DFT results

Compound & Symmetry & Case & Method & Remark & Result & measured \\
\hline
TaNbMn$_2$ & P4/mmm & - & r2SCAN & - & mean Ta Bader volume 14.8 Å³; mean Nb Bader volume 13.9 Å³; mean Mn Bader volume 14.0 Å³ & - \\
Ta$_2$Pd & I4/mcm & - & PBEsol & - & lowest zone-center optical phonon frequency (negative if imaginary) 61.72 cm-1; phonon-limited basal-plane resistivity at room temperature 99.80 μΩ·cm; phonon-limited resistivity along the c axis at room temperature 52.64 μΩ·cm; λ 0.838; mean free path of electrons at room temperature 1.785 nm & - \\
Nb$_2$NiIr$_5$ & Amm2 & - & r2SCAN & - & ρλ along the worst axis 19.2 ×10⁻¹⁶ Ω m² & - \\
SrCa$_5$P$_4$ & C2/m & - & r2SCAN+rVV10 & - & distance to the convex hull 85 meV per atom; E$_{coh}$ 3.98 eV/atom; density ρ 2.52 g cm⁻³ & - \\
C28H18N2O2 & P21/c & at 1.5 GPa & rVV10 & - & theoretical direct band gap 0.248 eV & C28H18N2O2 (P21/c): optical gap 1.7 eV (film, UV-vis absorption edge) \\
amorphous ZnO-Ga$_2$O$_3$ (26.6 mol% Ga$_2$O$_3$, balance ZnO) & - & - & r2SCAN+rVV10 & a learned potential made the glass & density ρ 5.330 g cm⁻³; E-modulus 91.928 GPa; average cation coordination number 4.315; mean bond distance 1.943 angstrom; formation energy relative to the pure elements -1.758 eV/atom & - \\
BaSrPdAl & R3m & (11-20) surface, 6.6 Å film & PET-OMat-S (machine-learned potential) & - & γ$_{surf}$ 0.44 J m-2 & - \\
MnCu8Zn2 & P-1 & - & r2SCAN & - & d(log moment)/d(log volume) 0.36; bulk modulus of elasticity 142 GPa & - \\
stannic fluoride & Ccce & - & r2SCAN+rVV10 & - & electric field gradient V$_{zz}$ at Sn 7.34 ×10²¹ V/m²; η of the EFG at Sn 0.39; electric field gradient V$_{zz}$ at F 12.2 ×10²¹ V/m²; η of the EFG at F 0.75 & - \\
A-lanthanum sesquioxide & - & Si dopant on a La site next to an O-site vacancy & r2SCAN & - & metastable trap level E$_t$ − E$_v$ (+/0) 3.90 eV; metastable trap level E$_t$ − E$_v$ (0/−) 3.96 eV & - \\
LaHfCo$_6$B$_4$ & Pmmm & - & r2SCAN & metallic, and in good metals electrons carry most of the heat & B/G ratio 1.63; speed of longitudinal sound waves 6.55 km/s; sound velocity v$_T$ (shear mode) 3.80 km/s; average speed of sound 4.22 km/s; θ$_D$ 569 K; minimum phonon thermal conductivity 1.6 W/m·K & - \\
CuGeAsS & R3m & (11$\bar{2}$0) surface, 9.6 Å film & r2SCAN+SOC & - & VBM depth below vacuum 5.01 eV & - \\
alpha-cristobalite SiO2 & P41212 & (001) surface, ending in O over Si & r2SCAN & - & displacement of surface oxygen atoms away from the middle of the slab -0.11 angstrom & - \\
A15 Nb$_3$Au & - & - & r2SCAN & - & V/N 17.8 Å3/atom & volume 17.73 Å³/atom (diffraction) \\
Cs3(B12H12)Br & R-3m & electrons & r2SCAN+SOC & - & Seebeck coefficient (1e+18 cm⁻³ doping, 900 K) -551 μV K⁻¹; Seebeck coefficient (1e+19 cm⁻³ doping, 900 K) -356 μV K⁻¹; Seebeck coefficient (1e+20 cm⁻³ doping, 900 K) -186 μV K⁻¹; Seebeck coefficient (1e+21 cm⁻³ doping, 900 K) -82 μV K⁻¹ & - \\
Li$_6$V$_2$O$_7$ & P$\bar{1}$ & - & r2SCAN & - & site magnetic moment (max.) 0.73 Bohr magnetons; volume magnetization μ$_{0M}$ 0.00 T; energetic preference for ferromagnetism over the lowest-lying alternative ordering -24 meV per magnetic atom & - \\
MoO$_2$(TeO$_3$) & P2$_1$/c & - & r2SCAN+rVV10 & - & electric field gradient V$_{zz}$ at Mo -6.95 ×10²¹ V/m²; η of the EFG at Mo 0.90; magnitude of e²qQ/h at the Mo site 3.70 MHz; highest Mo NQR frequency 0.994 MHz; electric field gradient V$_{zz}$ at Te -45.5 ×10²¹ V/m²; η of the EFG at Te 0.28 & - \\
BaPt$_2$P$_3$ & P2$_1$/c & - & r2SCAN+SOC & The undoped crystal's own electrons and holes change the coefficient by 10 μV/K or more up to 10¹⁸ per cm³ at 300 K, up to 10²⁰ at 600 K and up to 10²⁰ at 900 K, and the second set's often at heavier doping and lower temperature too. Those values hang on the gap, and on giving electrons and holes the same relaxation time. r2SCAN usually makes a gap too narrow. HSE06 gives these bands a gap of 0.46 eV & σ/τ (undoped, 300 K) 0.059 ×10¹⁸ per Ω m s; σ/τ (undoped, 600 K) 0.95 ×10¹⁸ per Ω m s; σ/τ (undoped, 900 K) 3.2 ×10¹⁸ per Ω m s & - \\
La2Rh2GeSi & P4mm & - & r2SCAN & - & unscreened plasma energy of the conduction electrons 2.10 eV; lowest volume plasmon energy E$_p$ 13.86 eV; α$_s$ (opaque sample) 48 %; VLT (10 nm film) 27 %; spectral width of the hyperbolic regime 0.00 eV; mean imaginary part of the interband dielectric function from 800 to 2500 nm 32 & - \\
(H$_3$O)Al(H$_5$O$_2$)F$_5$·2H$_2$O & Pc & (010) surface, terminated by a half layer of H$_4$F$_2$, with 2 H beneath & r2SCAN+rVV10 & - & filled surface-state level above E$_v$ 0.31 eV; direction-averaged surface stress (tensile positive) 0.8 N/m & - \\
Sr$_2$ZnO$_3$ & Pnma & (001) surface, Sr-terminated, with O beneath and, on the other side, Zn-terminated, with O beneath & r2SCAN & - & averaged surface energy E$_{surf}$ 0.84 J m-2; unoccupied surface-state depth (E$_c$ − E$_{ss}$) 0.38 eV; mean surface stress (f$_{xx}$ + f$_{yy}$)/2 (tension positive) 1.5 N/m & - \\
Zn$_3$Ga$_2$Se$_6$ & R3 & -1% uniaxial strain along [0001] & r2SCAN & - & V/N 23.8 Å3/atom & - \\
In$_2$GaBi & P4/mmm & - & r2SCAN+rVV10 & - & ρλ along the worst axis 9.98 ×10⁻¹⁶ Ω m² & - \\
AlB2-type HfB2 & P6/mmm & holes & r2SCAN+SOC & The undoped crystal's own electrons and holes change the coefficient by 10 μV/K or more up to 10²¹ per cm³ at 300 K, up to 10²¹ at 600 K and up to 10²¹ at 900 K, and the second set's often at heavier doping and lower temperature too. Those values, of which some even have their sign reversed, hang on the overlap, and on giving electrons and holes the same relaxation time. r2SCAN can close a real gap. HSE06 gives these bands no gap & Seebeck coefficient (1e+18 cm⁻³ doping, 300 K) -11 μV K⁻¹; Seebeck coefficient (1e+19 cm⁻³ doping, 300 K) -11 μV K⁻¹; Seebeck coefficient (1e+20 cm⁻³ doping, 300 K) -11 μV K⁻¹; Seebeck coefficient (1e+21 cm⁻³ doping, 300 K) -14 μV K⁻¹ & - \\
SrPuH$_2$Cl$_8$ & C2/m & - & r2SCAN+rVV10 & - & distance to the convex hull 55 meV per atom; E$_{coh}$ 3.52 eV/atom; density ρ 3.17 g cm⁻³; formation energy with SOC -1.795 eV/atom & - \\
Ca$_3$Co$_2$O$_6$ & C2/c & (11$\bar{1}$) surface, terminated by 2 Ca, with 2 O beneath & r2SCAN+U & - & γ$_{surf}$ 1.15 J m-2 & - \\
K$_3$La$_2$AcSe$_6$ & C2/m & - & r2SCAN+rVV10 & - & shortest La–Se bond length 3.03 angstrom; shortest Ac–Se bond length 3.10 angstrom; shortest K–Se bond length 3.30 angstrom & - \\
Pm-3m AuZn(100) on P63/mmc BaAgP(10-10), fit 2 & - & - & r2SCAN+rVV10 & this method failed a lab check: work of separation & work of separation per unit area 1.83 J m-2 & - \\
NbW3MoC5 & P3m1 & - & PET-OMat-S (machine-learned potential) & - & elastic stiffness constant C$_{44}$ 205.8 GPa; Voigt-Reuss-Hill Poisson ratio ν$_{VRH}$ 0.231; polycrystalline longitudinal elastic wave velocity v$_l$ 7.248 km/s; polycrystalline transverse sound velocity 4.289 km/s; Θ$_D$ (elastic) 640.8 K & - \\
FePdBr$_5$ & C2/c & - & HSE06 & - & theoretical E$_g$ (direct) 1.52 eV & - \\
RbRh(SO4)2 & C2/m & - & r2SCAN & - & theoretical E$_g$ (direct) 1.84 eV & - \\
Sc2Nb4Ga3C3 & C2/c & - & r2SCAN & - & shortest Nb–C bond length 2.15 angstrom; shortest Sc–C bond length 2.31 angstrom; shortest Nb–Ga bond length 2.80 angstrom & - \\